## amorphous As24Sn10Se66
r²SCAN with HSE06's shift results
remark: a learned potential made the glass
refractive index at 1550 nm: 2.805

## Li3TlTiS4 in P-43m, interstitial S, in the growth that favours it most
r²SCAN+rVV10 with HSE06 band edges results
formation energy with Fermi level in mid gap: 0.34 eV

## Li2MnCl4 in Cmmm
r2SCAN results
shear modulus (Hill average): 16.08 GPa
Young's modulus (Hill average): 40.11 GPa
highest zone-centre vibration of the computed cell: 348.5 cm⁻¹
largest spin moment on one atom: 4.558 μB
orbital moment of the most magnetic element: 0.000 μB
Poisson's ratio (Hill average): 0.247

## amorphous silicon calcium oxynitride (Ca/(Si+Ca) = 0.31, N/(N+O) = 0.5)
r²SCAN+rVV10 results
remark: a learned potential made the glass
harmonic heat capacity (100 K): 0.241 J/(g K)
harmonic heat capacity (150 K): 0.392 J/(g K)
harmonic heat capacity (200 K): 0.517 J/(g K)
harmonic heat capacity (250 K): 0.622 J/(g K)
harmonic heat capacity (300 K): 0.707 J/(g K)
harmonic heat capacity (400 K): 0.831 J/(g K)

## GaAl2N3 in Imm2, at 6 GPa
GLLB-SC results
theoretical smallest direct gap: 5.432 eV
experiment: GaAl2N3 (alloy, P63mc): band gap 4.87 eV (film, optical transmittance and reflectance)

## CaZrV2O8 in I-4m2
GW (G0W0 from r²SCAN) results
theoretical band gap: 4.5 eV

## orthorhombic SnIn5Pd6 in Cmmm, no. 65
r2SCAN results
colour CIELAB (L*): 79
colour CIELAB (a*): 1
colour CIELAB (b*): 7
colour CIELAB (C*): 7

## monoclinic CuAg4Cl7 in Cm, no. 8
r²SCAN+rVV10 results
magnetisation: 0.068 T
spin polarisation at Fermi level: -44 %

## La3CuGe in C2/m
r2SCAN results
theoretical band gap: 0.0 eV

## cubic ordered Nb3Te0.5S0.5 in Pm-3, no. 200, (1+1) SL
PBEsol results
energy of formation: -0.2 eV per atom

## ZrTeS in P3m1
r²SCAN+rVV10 results
exfoliation energy: 18.4 meV/Å²
depth of a free layer's highest filled level below the vacuum's: 4.938 eV
net moment of a free layer: 0 μB per nm²
theoretical excess of a free layer's least direct gap over its band gap: 0.39 eV
theoretical excess of a free layer's band gap over the crystal's: 0.16 eV

## monoclinic Ga2AuMg2 in C2/m, no. 12
r2SCAN results
elastic constant (C11): 123 GPa
elastic constant (C12): 57.9 GPa
elastic constant (C13): 55.3 GPa
elastic constant (C22): 69.3 GPa
elastic constant (C23): 74.8 GPa
elastic constant (C33): 82.5 GPa

## Pm-3m K3OI(110) on C2/c Ta2O5(100)
r²SCAN+rVV10 with HSE06 band edges results
valence offset (film less substrate): 3.08 eV
conduction offset (film less substrate): 0.75 eV

## monoclinic C4H10Cl2N6O4Zn in P2_1/c, no. 14
r²SCAN+rVV10 results
mean Bader charge (Zn): 1.41 e
mean Bader charge (C): 2.04 e
mean Bader charge (O): -1.27 e
mean Bader charge (N): -1.32 e
mean Bader charge (H): 0.49 e
mean Bader charge (Cl): -0.73 e

## hexagonal CuY3SiS7 in P6_3, no. 173, calculated at 600 K
r2SCAN results
frequency below which heat is carried (50%): 46 cm-1
frequency below which heat is carried (90%): 121 cm-1

## In2O3 in Pbcn, -1.5% uniaxial strain along [010]
r2SCAN results
static permittivity: 14

## cubic PdLi3 in Fm-3m, no. 225
r2SCAN results
nearest neighbours (Li–Li): 2.66 Å
nearest neighbours (Li–Pd): 2.66 Å

## sapphire (Al2O3), C_{Al}–Zr_{Al} pair
HSE06 results
remark: C_Al–Zr_Al(0) has rearranged away from the named sites
net spin moment (charge 0): 0 μB

## monoclinic Sn3La5N in C2/m, no. 12, tin-119 Mössbauer spectra
r2SCAN results
mean isomer shift against CaSnO3 or SnO2: 1.93 mm/s

## AuAsTeO6 in P-31c, holes
r²SCAN with spin–orbit coupling results
remark: The undoped crystal's own electrons and holes change the coefficient by 10 μV/K or more up to 10²¹ per cm³ at 300 K, up to 10²¹ at 600 K and up to 10²¹ at 900 K, and the second set's often at heavier doping and lower temperature too. Those values, of which some even have their sign reversed, hang on the overlap, and on giving electrons and holes the same relaxation time. r2SCAN can close a real gap
Seebeck coefficient at 300 K (doping 1e+18 per cm³): 19 μV/K
Seebeck coefficient at 300 K (doping 1e+19 per cm³): 20 μV/K
Seebeck coefficient at 300 K (doping 1e+20 per cm³): 28 μV/K
Seebeck coefficient at 300 K (doping 1e+21 per cm³): 66 μV/K

## trigonal RhNiAsO6 in P-31c, no. 163, calculated at 600 K
r²SCAN+U results
frequency below which heat is carried in 100 nm grains (50%): 107 cm-1
frequency below which heat is carried in 100 nm grains (90%): 231 cm-1

## Na4NpS5 in I4/m
r2SCAN results
electron density of states mass: 4.0 m_e
effective density of conduction states at 300 K: 2e+20 per cm³
distance to the next conduction band of its spin: 0.17 eV
hole mass: 10 m_e
hole density of states mass: 9.9 m_e
effective density of valence states at 300 K: 7.8e+20 per cm³

## monoclinic EuSrI4 in P2/m, no. 10
r²SCAN+rVV10 results
mean Bader charge (Sr): 1.54 e
mean Bader charge (Eu): 1.47 e
mean Bader charge (I): -0.75 e

## rhombohedral CsBrO3 in R3m, no. 160
r²SCAN shifted to the HSE06 gap results
onset of direct absorption at 1 per μm: 5.63 eV
theoretical onset above band gap: 0.00 eV
onset of direct absorption at 10 per μm: 5.87 eV
direct absorption at 589 nm: 0.00 per μm
efficiency of an ideal solar cell 0.5 μm thick by direct absorption: 0.0 %